Table 4. First ionization potential of some elements
Element	IE (kJ/mol)
O	1314
No	639